Computed values

cubic gallium arsenide | mBJ | calculated energy band gap: 1.55 eV; vs experiment: band gap = 1.42 eV (zincblende, 300 K, spectroscopic ellipsometry)
rhombohedral SrAl₂HfO₆ (R32) | HSE06 | calculated energy band gap: 5.42 eV
rhombohedral yttrium monoxide (R3̄m) | PBE | calculated energy band gap: 0.00 eV
orthorhombic K₂AuP (Cmcm) | HSE06 with spin-orbit coupling | calculated energy band gap: 1.40 eV
orthorhombic potassium formate (Cmcm) | r2SCAN | calculated energy band gap: 4.79 eV
monoclinic HfTiC₂ (Cm) | PBEsol | calculated energy band gap: 0.00 eV
gamma2-Mn5Al8 (R3m) | r2SCAN | calculated energy band gap: 0.00 eV
PtSiS (Pc) | r2SCANh | calculated energy band gap: 1.63 eV
zinc blende aluminum arsenide (F4̄3m), at 1 GPa | HSE06 | calculated energy band gap: 2.11 eV; vs experiment: AlAs (F-43m) at ambient pressure: band gap = 2.16 eV
Li5CoO4 (Pmmn) | r2SCAN | calculated energy band gap: 0.56 eV
CdGeSb2Br4 (P3m1) | HSE06+D3 | calculated energy band gap: 0.98 eV
rhombohedral Cu₃SbSe₃ (R3̄) | r2SCANh | calculated energy band gap: 1.27 eV; vs experiment: Cu3SbSe3 (Pnma): optical gap = 0.95 eV (roughly, from a Tauc plot for an indirect gap, at room temperature, by optical absorption, on a powder)
LaAsI6 (R3) | PBE0 | calculated energy band gap: 3.93 eV
ice XI (water) | r2SCAN+rVV10 | calculated energy band gap: 6.05 eV; vs experiment: H2O (ice, P63/mmc): optical gap = 7.4 eV (ultraviolet absorption edge)
orthorhombic WSiO₄ (Cmmm) | PBE | calculated energy band gap: 0.00 eV
orthorhombic LuBiO₃ (Pnma) | HSE06 | calculated energy band gap: 3.96 eV